{"formula": "Sc5Au3", "sg": "P4/mmm, tetragonal", "xc": "PBEsol", "second-order elastic constant C33 [GPa]": 90.67, "second-order elastic constant C44 [GPa]": 49.64, "Poisson's ratio (Hill)": 0.325, "longitudinal wave speed c_L in a polycrystal [km s⁻¹]": 3.917, "transverse sound velocity v_t of the polycrystalline aggregate [km s⁻¹]": 1.995, "θ_D from the mean sound velocity [K]": 243.8}
{"formula": "KI", "sg": "Fm-3m", "xc": "LAK", "second-order elastic constant C33 [GPa]": 36.5, "second-order elastic constant C44 [GPa]": 4.0, "second-order elastic constant C66 [GPa]": 4.0, "experiment": "C44 3.64 GPa (ultrasonic pulse technique)"}
{"formula": "NaBiSSe", "sg": "R3m, rhombohedral", "xc": "PBEsol", "second-order elastic constant C33 [GPa]": 54.52, "second-order elastic constant C44 [GPa]": 23.58, "Poisson's ratio (Hill)": 0.253, "longitudinal wave speed c_L in a polycrystal [km s⁻¹]": 3.560, "transverse sound velocity v_t of the polycrystalline aggregate [km s⁻¹]": 2.047, "θ_D from the mean sound velocity [K]": 231.8}
{"formula": "CoPt3", "sg": "Pm-3m", "xc": "revPBE+D3", "second-order elastic constant C33 [GPa]": 374, "second-order elastic constant C44 [GPa]": 141, "second-order elastic constant C66 [GPa]": 141, "experiment": "C44 102 GPa (L12 ordered (Cu3Au type), single crystal, 300 K, inelastic neutron scattering)"}
{"formula": "YPd2Tl3", "sg": "P6/mmm", "xc": "PBEsol", "second-order elastic constant C33 [GPa]": 156.6, "second-order elastic constant C44 [GPa]": 37.46, "Poisson's ratio (Hill)": 0.345, "longitudinal wave speed c_L in a polycrystal [km s⁻¹]": 3.358, "transverse sound velocity v_t of the polycrystalline aggregate [km s⁻¹]": 1.632, "θ_D from the mean sound velocity [K]": 194.3}
{"formula": "Hf3TeSe5", "sg": "P31m, trigonal", "xc": "rev-vdW-DF2", "second-order elastic constant C33 [GPa]": 35.71, "second-order elastic constant C44 [GPa]": 10.82, "Poisson's ratio (Hill)": 0.218}
{"formula": "NdScO3", "sg": "Pnma", "xc": "HSE06", "second-order elastic constant C33 [GPa]": 299, "second-order elastic constant C44 [GPa]": 90.9, "second-order elastic constant C66 [GPa]": 109}
{"formula": "SrGeN", "sg": "P4/nmm", "xc": "r2SCAN", "second-order elastic constant C33 [GPa]": 247.6, "second-order elastic constant C44 [GPa]": 11.62, "Poisson's ratio (Hill)": 0.323, "longitudinal wave speed c_L in a polycrystal [km s⁻¹]": 4.546, "transverse sound velocity v_t of the polycrystalline aggregate [km s⁻¹]": 2.325, "θ_D from the mean sound velocity [K]": 292.8}
{"formula": "CuSc2ZrO", "sg": "P4/mmm, tetragonal", "xc": "LDA", "second-order elastic constant C33 [GPa]": 312.1, "second-order elastic constant C44 [GPa]": 64.27, "Poisson's ratio (Hill)": 0.259, "longitudinal wave speed c_L in a polycrystal [km s⁻¹]": 6.593, "transverse sound velocity v_t of the polycrystalline aggregate [km s⁻¹]": 3.759, "θ_D from the mean sound velocity [K]": 499.2}
{"formula": "CeRhAs", "sg": "Pnma, orthorhombic", "xc": "RPBE", "second-order elastic constant C33 [GPa]": 185, "second-order elastic constant C44 [GPa]": 25.5, "second-order elastic constant C66 [GPa]": 32.8}
{"formula": "KLi2VO4", "sg": "I-42m, tetragonal", "xc": "PBEsol", "second-order elastic constant C33 [GPa]": 70.01, "second-order elastic constant C44 [GPa]": 27.42, "Poisson's ratio (Hill)": 0.277, "longitudinal wave speed c_L in a polycrystal [km s⁻¹]": 5.803, "transverse sound velocity v_t of the polycrystalline aggregate [km s⁻¹]": 3.223, "θ_D from the mean sound velocity [K]": 462.6}
{"formula": "MgAgAs-type ErPdSb", "xc": "BEEF-vdW", "second-order elastic constant C33 [GPa]": 132, "second-order elastic constant C44 [GPa]": 46.1, "second-order elastic constant C66 [GPa]": 46.1}
{"formula": "α-CuInSe2", "xc": "AM05", "second-order elastic constant C33 [GPa]": 79.0, "second-order elastic constant C44 [GPa]": 33.1, "second-order elastic constant C66 [GPa]": 32.9}
{"formula": "uraninite (UO2)", "xc": "r2SCAN", "second-order elastic constant C33 [GPa]": 371, "second-order elastic constant C44 [GPa]": 66.2, "second-order elastic constant C66 [GPa]": 66.2, "experiment": "C44 64.1 GPa (fluorite, single crystal)"}
{"formula": "Ir3Ga2Al", "sg": "P4/mmm, tetragonal", "xc": "HSE06", "second-order elastic constant C33 [GPa]": 383.0, "second-order elastic constant C44 [GPa]": 87.84, "Poisson's ratio (Hill)": 0.334, "longitudinal wave speed c_L in a polycrystal [km s⁻¹]": 4.998, "transverse sound velocity v_t of the polycrystalline aggregate [km s⁻¹]": 2.494, "θ_D from the mean sound velocity [K]": 348.8}